When tetragonal LaNi2Cu2 (I4/mmm, No. 139) is calculated with r2SCAN meta-GGA, the interband ε2 (0.5 eV) is 53, the interband ε2 (0.75 eV) is 39, the interband ε2 (1 eV) is 30, the interband ε2 (1.25 eV) is 29, the interband ε2 (1.5 eV) is 26 and the interband ε2 (2 eV) is 22.
When δ-NbN (100)/cubic ZnSe (110) is calculated with r²SCAN+rVV10, the shortest distance across is 2.70 Å and the interface dipole is -1.47 eV.
When TiSi2 (010) (Cmcm)/cubic Mg2Sn (111) is calculated with r²SCAN+rVV10, the shortest distance across is 2.68 Å and the interface dipole is 1.10 eV.
When tetragonal AlInAs2 (100) [zincblende (110)] contacted by orthorhombic TiGe2 (111) is calculated with r²SCAN+rVV10 with HSE06 band edges (remark: this method failed a lab check: a barrier's change between two metals on one substrate), the electron barrier is 0.48 eV and the hole barrier is 0.91 eV.
When a (111) film of PdIn2 (about 7 Å thick) is calculated with DFT (PBEsol), the lattice constant a is 4.494 Å, the mean distance to the nearest neighbour is 2.734 Å and the height between the outermost atoms is 5.450 Å.
When trigonal MnCo6Al5 (P-3m1, No. 164) is calculated with r2SCAN meta-GGA, the density is 6.60 g/cm³, the energy above competing phases is 9 meV/atom, the cohesive energy is 4.60 eV/atom and the states at Fermi level is 0.43 per eV per atom.
We ran r2SCAN meta-GGA on In5Sn2Bi (Pbam) and found that its resistivity times mean free path along worst axis is 24.2 ×10⁻¹⁶ Ω m².
When orthorhombic Nd2CuO4 (Cmce, No. 64) is calculated with r²SCAN+U, the volume is 13.1 Å³/atom. In the lab, Nd2CuO4 (I4/mmm) shows a volume of 13.57 Å³/atom (293 K, diffraction).